crystal  symmetry  method  50 K vibrational entropy [J/(mol K)]  100 K vibrational entropy [J/(mol K)]  200 K vibrational entropy [J/(mol K)]  298 K vibrational entropy [J/(mol K)]  600 K vibrational entropy [J/(mol K)]  1000 K vibrational entropy [J/(mol K)]  measured
MgCo2V2O8  #12  r2SCAN+U  9  44  139  225  415  571  -
YScSe3  #146  r2SCAN+rVV10  19.5  63.5  133.0  179.0  264.0  327.0  -
K3Tl3SnO8  #166  DFT (r2SCAN)  42  125  279  398  639  825  -
CuSbF7  #74  DFT (r2SCAN)  35.1  85.5  173.7  241.2  381.6  491.4  -
Hg3ZrS2Cl6  P21/c  r2SCAN+rVV10  96  208  368  476  679  830  -
Ba2Zn2AsPO  Cm  DFT (r2SCAN)  32.2  93.1  187.6  251.3  369.6  457.8  -
Cu2MgSiSe4  I-42m  DFT (r2SCAN)  36.8  100.0  202.4  272.8  406.4  507.2  -
HfZrO4  #109  DFT (r2SCAN)  9.0  30.6  78.0  118.2  207.6  280.2  -
ScGaTeO6  #163  DFT (r2SCAN)  5.4  27.0  86.4  143.1  273.6  381.6  -
CdS  #160  r2SCAN+rVV10  13.8  30.0  55.6  73.4  106.8  132.0  CdS (wurtzite, P63mc): standard entropy 71 J/(mol K) (298 K)
BiGaSeO6  #163  DFT (r2SCAN)  15.3  46.8  113.4  172.8  305.1  414.0  -
Bi2O2Se  #139  DFT (r2SCAN)  32.5  74.0  134.5  177.5  259.5  322.5  standard entropy 180 J/(mol K) (at 298 K, from decomposition pressures)
LiMnFeO4  #74  r2SCAN+U  2.8  16.1  58.1  102.2  204.4  288.4  -
Gd7O12  #148  DFT (r2SCAN)  44  141  331  483  787  1022  -
Li4SrN2  #141  DFT (r2SCAN)  7.0  26.6  79.1  126.7  231.7  316.4  -
MnSc2VO6  #1  r2SCAN+U  6  32  105  174  324  446  -
Y4ZrN5  I4/m  DFT (r2SCAN)  8  43  129  204  360  483  -
Cu3Au-type PtCu3  -  DFT (r2SCAN)  12.8  46.0  100.8  137.6  205.6  256.0  -
Zr4Fe2N  Fd-3m  DFT (r2SCAN)  16.1  61.6  144.9  205.1  320.6  408.1  -
BaLu2O4  #227  DFT (r2SCAN)  18.2  55.3  123.9  178.5  289.8  376.6  -
Cu3Au-type ZrIr3  -  DFT (r2SCAN)  10.8  45.2  101.2  138.4  206.4  256.8  -
Ag2Ni3F8  #12  r2SCAN+U  39  109  246  351  560  723  -
Ba2Cd(BO3)2  #12  DFT (r2SCAN)  24  78  173  244  397  526  -
Sc2MoO6  #136  DFT (r2SCAN)  7.2  32.4  99.0  159.3  293.4  402.3  -
NiSi  #59  DFT (r2SCAN)  2.0  10.4  30.8  47.2  79.6  104.6  NiSi (Pnma): standard entropy 44.4 J/(mol K) (298 K)
MnOF  #74  r2SCAN+U  3.3  14.4  39.3  60.6  106.2  142.8  -
SrZr3O4F6  Fm-3m  DFT (r2SCAN)  15  63  181  281  497  669  -
LaPd2Al3  #191  DFT (r2SCAN)  20.4  67.2  145.2  199.2  300.0  375.6  -
norsethite BaMg(CO3)2  #167  DFT (r2SCAN)  21  62  136  194  322  434  -
La2OS2  #62  DFT (r2SCAN)  16.0  50.0  110.5  154.0  237.0  299.5  -
Ca3MoN3  Cmcm  DFT (r2SCAN)  7.0  35.0  100.8  154.7  264.6  350.7  -
Ca3ZnMnO6  #167  r2SCAN+U  9  45  136  217  385  520  -